Calculated properties

According to r²SCAN, InPd3Mg3 (No. 166) has a bulk modulus B of 93 GPa.
According to r2SCAN with spin–orbit coupling, CrLa6O12 (No. 148) (remark: The undoped crystal's own electrons and holes change the coefficient by 10 μV/K or more up to 10¹⁹ per cm³ at 900 K, and the second set's often at heavier doping and lower temperature too. Those values hang on the gap, and on giving electrons and holes the same relaxation time. r2SCAN usually makes a gap too narrow. HSE06 gives these bands a gap of 2.03 eV; The holes are so heavy that they may hop rather than move in bands, which the calculation assumes) has an electrical conductivity per relaxation time σ/τ of the undoped material at 600 K of 0.00020 ×10¹⁸ per Ω m s and an electrical conductivity per relaxation time σ/τ of the undoped material at 900 K of 0.0090 ×10¹⁸ per Ω m s.
At the r²SCAN level, an A15 BiNb3(100) slab (terminated by half a layer of Nb, with Nb2Bi beneath) shows a Nb surface-atom displacement along the outward normal, referenced to the slab center of -0.31 Å.
According to r2SCAN+rVV10, Bi2PtKCs (No. 51) has an electron mass parallel to the b-axis of 0.11 m_0, an effective mass of electrons along the crystallographic c axis of 1.1 m_0 and an effective mass of electrons along the crystallographic a axis of 1.1 m_0.
According to r²SCAN, ZrTaRu (Cmcm) has an unscreened Drude plasma frequency ħω_p of 4.58 eV, a minimum unscreened plasma energy over polarizations of 3.27 eV, a lowest plasmon frequency of 15.31 eV, a solar absorptance at zero transmittance of 41 %, a visible light transmittance of a 10 nm film of 13 % and a hyperbolic bandwidth of 0.00 eV.
According to r²SCAN, Y2Zr2S7 (Imm2) has an energy above the convex hull of 85 meV/atom, an E_coh per atom of 5.65 eV atom⁻¹ and a crystallographic density D_x of 4.44 g/cm^3.
According to GGA-PBEsol, LuLaS2 (No. 160) has a near-Fermi-level density of states (DOS, window half-width ≈ 0.2 eV) of 0.313 states/eV per atom, a shear modulus (VRH average) of 53.10 GPa, an E_VRH of 133.6 GPa, a second-order elastic constant C11 of 145.3 GPa, a second-order elastic constant C12 of 48.72 GPa and a second-order elastic constant C13 of 71.91 GPa.
According to r2SCAN+rVV10, SrRbAs (No. 129) has a magnitude of the Sr quadrupole coupling constant of 30.1 MHz, a highest nuclear quadrupole resonance frequency of strontium of 5.01 MHz, an electric field gradient V_zz at As of 3.05 ×10²¹ V/m², a η_Q(As) of 0.00, a magnitude of the As quadrupole coupling constant of 23.0 MHz and a highest nuclear quadrupole resonance frequency of arsenic of 11.5 MHz.
According to r²SCAN, CdZrO3 (cadmium zirconate) (No. 62) (remark: doubtful) has a harmonic mean of the directional hole effective masses of 4.551 m_0.
According to OFR2, Ti3AlC2 (P63/mmc) (remark: without LO-TO splitting) has a highest phonon wavenumber at q = 0 (without LO–TO splitting) of 667 1/cm. In experiments on it, the highest zone-centre phonon is 663 cm⁻¹ (by Raman scattering).
At the r²SCAN level, Fe3TcZr2 (No. 194) shows a magnetization M of 0.00 μB/atom.
At the r²SCAN level, RuBiSr2O6 (No. 14) shows a 44 component of the elastic stiffness tensor in Voigt notation of 59.5 GPa, a 55 component of the elastic stiffness tensor in Voigt notation of 47.6 GPa, a 66 component of the elastic stiffness tensor in Voigt notation of 74.0 GPa, a 15 component of the elastic stiffness tensor in Voigt notation of -2.0 GPa, a 25 component of the elastic stiffness tensor in Voigt notation of 9.9 GPa and a 35 component of the elastic stiffness tensor in Voigt notation of -9.5 GPa.